First-principles data

AgIO3 (#19)
functional: PBEsol, at 300 K with vibrations
vibrationally corrected PBEsol equilibrium volume at 300 K: 15.47 Å³/atom
experiment: AgIO3 (Pca21): volume = 15.94 Å³/atom (diffraction)

CuMnF4 (C2/m)
functional: DFT (r2SCAN)
calculated E_gap: 0.38 eV

NbMoN2 (#25)
functional: DFT (LDA)
density of states within about 0.2 eV of the Fermi energy: 0.382 states/eV per atom
mean carrier speed at the Fermi energy: 4.644 10⁵ m/s
direction-averaged Drude plasma frequency: 4.964 eV
product of resistivity and electron mean free path, averaged over directions: 10.55 10⁻¹⁶ Ω m²

GdOs2Si2 (#139)
functional: DFT (r2SCAN)
mass per unit volume: 11.70 g cm⁻³
cohesive energy per atom: 6.68 eV per atom
density of states at the Fermi level: 0.54 per eV per atom

MnB2O4 (#82)
functional: r2SCAN+U+rVV10
formation energy per atom: -2.48 eV per atom

LiMgFeF6 (#163)
functional: DFT (r2SCAN)
maximum on-site magnetic moment: 4.07 μB
saturation magnetic polarisation Js: 0.00 T
min(E_non-FM) − EFM: -2.8 meV per magnetic atom

CaFCl (#129), +1.5% biaxial strain in the (001) plane
functional: MACE-MPA-0 (machine-learned potential)
elastic strain energy: 1.951 meV/atom
mean in-plane stress σ∥ (positive = tensile): 1.172 GPa

layered LiCoO2 (#166), -1.2% biaxial strain in the (0001) plane
functional: DFT (PBEsol)
lowest ω_opt(Γ) (< 0 if imaginary): 257.3 cm-1
average lattice thermal conductivity at 300 K: 33.43 W m⁻¹ K⁻¹
300 K lattice thermal conductivity (LTC) transverse to the c axis: 45.59 W m⁻¹ K⁻¹
lattice contribution to the c-axis thermal conductivity at 300 K: 9.114 W m⁻¹ K⁻¹
κl,avg (300 K, no isotope scattering): 34.10 W m⁻¹ K⁻¹
experiment: unstrained LiCoO2 (R-3m): thermal conductivity = 4 W/(m K) (polycrystal, 280 K, steady-state)

Ta3GaB4 (#187)
functional: DFT (r2SCAN)
calculated E_gap: 0.00 eV

Ca3Y(BO3)3 (#8)
functional: DFT (PBEsol)
calculated lowest direct bandgap: 4.46 eV

ScAlN2 (#166), -1.6% biaxial strain in the (0001) plane
functional: DFT (PBEsol)
lowest ω_opt(Γ) (< 0 if imaginary): 223.2 cm-1
average lattice thermal conductivity at 300 K: 32.80 W m⁻¹ K⁻¹
300 K lattice thermal conductivity (LTC) transverse to the c axis: 33.49 W m⁻¹ K⁻¹
lattice contribution to the c-axis thermal conductivity at 300 K: 31.42 W m⁻¹ K⁻¹
κl,avg (300 K, no isotope scattering): 32.81 W m⁻¹ K⁻¹

potarite (PdHg) (P4/mmm)
functional: DFT (PBEsol)
elastic-constant Debye temperature TD: 207.8 K